With PBEsol+DMFT at 600 K with a fixed double counting, paramagnetic, we obtain for VReMn (I4mm) (double counting: fixed, kelvin: 600) a PM-state E_gap (DMFT) of 0.0 eV, a DMFT quasiparticle mass enhancement m*/mb of 1.8, a Sommerfeld parameter γ per f.u. in dynamical mean-field theory (DMFT) of 16.9 mJ/(mol K²), a largest long-lived local moment of the paramagnet along a single axis from dynamical mean-field theory of 1.1 Bohr magnetons and a maximum DMFT instantaneous local moment √⟨m_z²⟩ of 2.30 Bohr magnetons. With DFT (PBEsol), we obtain for a film, in (100) orientation, of ThNi (roughly 14 angstroms thick) a work function φ of 2.80 eV. With DFT (r2SCAN), we obtain for HfZrN2 (P63/mmc) (no spin) a theoretical density of 10.40 g cm⁻³, an E_coh per atom of 7.38 eV per atom and a DOS at EF of 0.06 per eV per atom. With DFT (r2SCAN), we obtain for SrHF (P-62m, #189) a heat of formation of -2.43 eV per atom. With DFT (PBE), we obtain for Hg2GeSe4 (I-42m, #121) a total magnetic moment per atom of 0.00 μ_B/atom. Calculations on LiZnP (F-43m) (at 3 GPa) with GW (G₀W₀@PBE) yield a calculated lowest direct band-gap energy E_dir of 2.678 eV. With vdW-DF-C09, we obtain for ZnCu2 (I4/mmm, #139) (remark: doubtful: it relaxed to a cell whose proportions differ from the given one's by over 8%) a calculated E_gap of 0.00 eV. With r2SCAN+rVV10, we obtain for β-ZrNI a theoretical density of 6.10 g cm⁻³, an E_hull (compound itself excluded from the hull) of 14 meV atom⁻¹ and an E_coh per atom of 5.73 eV per atom. Experiment gives ZrNI (FeOCl type, Pmmn) a density of 5.31 g/cm³ (X-ray density, X-ray powder diffraction). With PET-OMat-S (machine-learned potential), we obtain for Sb2AlP3 (I-4m2, #119) (remark: without LO-TO splitting) a highest Γ-point phonon frequency of 406 1/cm. Calculations on RbBrF (I4/mmm, #139) with r2SCAN+rVV10 yield a calculated E_gap of 2.53 eV. Calculations on Cs3V2Br9 (P63/mmc) with r2SCAN+U+rVV10 (remark: the magnetic order is undecided) yield a total magnetic moment per atom of 0.29 μ_B/atom. Calculations on α-FeMoO4 with r2SCAN+U (remark: the magnetic order is undecided) yield a largest atom-resolved magnetic moment of 3.45 Bohr magnetons and a spontaneous magnetization of 0.60 T. With r2SCAN, static, by perturbation theory, we obtain for Li5PSe4Cl2 (Amm2) a directional maximum of static d_SHG for like polarizations of 28.13 pm/V and a zero-frequency second-order non-linear optical coefficient d of the powder of 16.57 pm/V. Calculations on Li2VSiO5 (P4/nmm) with r2SCAN+U (remark: the magnetic order is undecided) yield a total magnetic moment per atom of 0.00 μ_B/atom. Calculations on fcc Al (-1.5% isotropic strain within the (001) plane) with PBE+D4 (remark: doubtful: the k-mesh, or the interpolation on it, may be too coarse) yield a V/N of 15.6 Å³/atom. Experimentally, unstrained Al (Fm-3m) has a volume of 16.41 Å³/atom (diffraction). With DFT (PBE), we obtain for PdCuBe2 (Fm-3m, #225) a total magnetic moment per atom of 0.00 μ_B/atom. Calculations on Cs2K2BeP2 (R-3m, #166) with r2SCAN+rVV10 yield a V/N of 35.9 Å³/atom. Calculations on GaICl4 (C2/m, #12) with rev-vdW-DF2 yield a total magnetic moment per atom of 0.00 μ_B/atom. With r2SCAN, from the optical spectrum, we obtain for LiMg2In (Fm-3m, #225) a free-carrier plasma energy of 4.34 eV. With DFT (PBE), we obtain for PtSnSe (Pca21, #29) a theoretical density of 10.12 g cm⁻³, an E_hull (compound itself excluded from the hull) of -81 meV atom⁻¹ and an E_coh per atom of 4.34 eV per atom. With DFT (r2SCAN), we obtain for HfNbN2 (P-6m2) (on the lattice of HfWN2) (remark: doubtful) a phonon-limited basal-plane resistivity at 300 K of 29.53 uOhm cm and an electron mean free path at 300 K of 4.189 nm. Calculations on SmAgSe2 (P3m1, #156) (temperature: 300, carriers: holes, doping: 19) with derived from HSE06 and from r2SCAN's bands with HSE06's correction to the gap (with spin-orbit coupling) (remark: 4f levels left out) yield a calculated band gap including spin-orbit coupling of 2.32 eV. With DFT (r2SCAN), we obtain for Fe2O(AsO4) (I41/amd, #141) a largest atom-resolved magnetic moment of 3.72 Bohr magnetons, a spontaneous magnetization of 0.00 T, a modulus of the electron spin polarization P(EF) of 0.0 % and an energy advantage of parallel spin alignment over the best alternative arrangement of -65 meV per magnetic atom. Calculations on rock-salt TiN (+1.6% [111] uniaxial strain) with DFT (PBEsol) yield an in-plane ρλ product of 5.884 10⁻¹⁶ Ω m², a ρ × λ parallel to the c axis of 6.256 10⁻¹⁶ Ω m², a strain energy of 3.045 meV atom⁻¹ and an applied uniaxial stress (σ > 0 for tension) of 6.651 GPa. With DFT-LDA, we obtain for fcc Ca ((001)-plane biaxial strain: -4.5%, cell clamped out of plane) an in-plane ρλ product of 14.58 10⁻¹⁶ Ω m² and a ρ × λ parallel to the c axis of 15.03 10⁻¹⁶ Ω m². Calculations on InAl2As3 (I-4m2, #119) with AM05 yield a calculated E_gap of 1.05 eV. Calculations on Ru3Ag (P4/mmm) with DFT (r2SCAN) (remark: without LO-TO splitting) yield a highest Γ-point phonon frequency of 202 1/cm. Calculations on α-Ti (P63/mmc) (at 10 GPa) with DFT-LDA (remark: without LO-TO splitting) yield a highest Γ-point phonon frequency of 259 1/cm. Calculations on TaW2Mo (Pmmm, #47) with TPSS yield a density of electronic states g(E) within roughly 0.2 eV on either side of the Fermi level of 0.395 states/eV per atom and an avg. Fermi velocity vF of 7.676 10⁵ m/s. Calculations on WNb2 (P-3m1, #164) with DFT (PBEsol) yield a bulk resistivity at room temperature of 9.2 uOhm cm. With DFT (r2SCAN), we obtain for ZnS2O7 (C2/c, #15) a theoretical density of 3.17 g cm⁻³, an E_hull (compound itself excluded from the hull) of 7 meV atom⁻¹ and an E_coh per atom of 4.16 eV per atom. With DFT (PBEsol), we obtain for ZB InP (+1.5% [001] uniaxial strain) a me* of 0.04 mₑ. Experimentally, unstrained InP (zincblende, F-43m) has an electron mass of 0.08 m_e (298 K).